First-principles data

- distrontium cuprate (Sr<sub>2</sub>CuO<sub>3</sub>) [Immm]: r2SCAN+U bulk modulus 108 GPa
- copper indium telluride (CuInTe<sub>2</sub>) [I-42d]: revPBE bulk modulus 38 GPa [experiment: bulk modulus = 36 GPa]
- CaC<sub>6</sub> [P6<sub>3</sub>/mmc]: r2SCAN meta-GGA bulk modulus 170 GPa [experiment: CaC6 (rhombohedral, R-3m): bulk modulus = 119 GPa (300 K, synchrotron x-ray diffraction in diamond-anvil cell)]
- AuRhS2 [R-3m]: r2SCAN meta-GGA bulk modulus 116 GPa
- Nb<sub>2</sub>Pt<sub>3</sub> [Immm]: r2SCAN meta-GGA bulk modulus 252 GPa
- Zr<sub>2</sub>BN [Cmcm]: r2SCAN meta-GGA bulk modulus 211 GPa
- SrNiIrO6 [P-31c]: r2SCAN+U bulk modulus 112 GPa
- NiAs-type NiBi [P63/mmc]: r2SCAN meta-GGA bulk modulus 102 GPa
- Cu5Zn [Cmmm]: r2SCAN meta-GGA bulk modulus 153 GPa
- CaCrSi4O10 [P4/ncc]: r2SCAN+U bulk modulus 107 GPa
- FeCoGa [P-3m1]: r2SCAN meta-GGA bulk modulus 155 GPa
- CsHoCoSe<sub>3</sub> [Cmcm]: r2SCAN+rVV10 bulk modulus 30 GPa
- CaAg<sub>2</sub>In [P6<sub>3</sub>/mmc]: r2SCAN meta-GGA bulk modulus 60 GPa
- Ni(BrO<sub>4</sub>)<sub>2</sub>·6H<sub>2</sub>O [P-3]: r2SCAN+rVV10 bulk modulus 25 GPa
- CoNi<sub>2</sub>Cu<sub>3</sub>Zn<sub>3</sub>Al<sub>3</sub> [Cmm2]: SevenNet-0 (machine-learned potential) bulk modulus 120 GPa
- LiBa<sub>2</sub>ReN<sub>4</sub> [P2<sub>1</sub>/m]: r2SCAN meta-GGA bulk modulus 66 GPa
- Zr<sub>5</sub>Ni<sub>4</sub>Al [P4/m]: r2SCAN meta-GGA bulk modulus 140 GPa
- Y<sub>2</sub>Au<sub>3</sub>Ga<sub>4</sub>Al [P-4m2]: r2SCAN meta-GGA bulk modulus 107 GPa
- dimanganese nitride (Mn<sub>2</sub>N) [C2/m]: r2SCAN meta-GGA bulk modulus 107 GPa
- C<sub>13</sub>H<sub>5</sub>F<sub>5</sub>O<sub>2</sub> [P2<sub>1</sub>]: r2SCAN+rVV10 bulk modulus 13 GPa
- BaScO<sub>3</sub> [Pm-3m]: r2SCAN meta-GGA bulk modulus 127 GPa
- Chevrel-phase Mo<sub>3</sub>Se<sub>4</sub>: r2SCAN+rVV10 bulk modulus 40 GPa
- HfMnGa [I4mm]: HSE06 hybrid DFT bulk modulus 148 GPa
- V<sub>2</sub>CoRh<sub>3</sub> [Cmmm]: r2SCAN meta-GGA bulk modulus 224 GPa